Task: estimate the r²SCAN+U shifted to the HSE06 gap result for Li2V3O6 in P1.
Answer: theoretical absorption onset relative to the band gap 0.04 eV, direct absorption onset at α = 10 μm⁻¹ 2.11 eV and ideal solar cell efficiency η (thickness L = 0.5 μm, direct absorption) 20.3 %

Task: estimate the DFT-r2SCAN result for MnPd9Al2 in P4/mmm.
Answer: Mn 3d PDOS per atom integrated over occupied states 5.4, band center ε_3d − E_F of occupied Mn states -2.95 eV, Pd 4d PDOS per atom integrated over occupied states 9.3, band center ε_4d − E_F of occupied Pd states -2.81 eV, Al 3p PDOS per atom integrated over occupied states 1.9 and band center ε_3p − E_F of occupied Al states -3.94 eV

Task: estimate the rev-vdW-DF2 result for magnesite (magnesium carbonate).
Answer: elastic stiffness coefficient c33 149 GPa, elastic stiffness coefficient c44 55.6 GPa and elastic stiffness coefficient c66 91.1 GPa
Experiment gives it a C33 of 156 GPa (magnesite), a C44 of 54.8 GPa (ultrasonic) and a C66 of 93 GPa (Brillouin scattering).

Task: estimate the r²SCAN+U+rVV10 result for Tl4Mn3Cl10 in I4/mmm.
Answer: in-plane (ab) hole effective mass 8.2 mₑ and hole eff. mass (c direction) 3.6 mₑ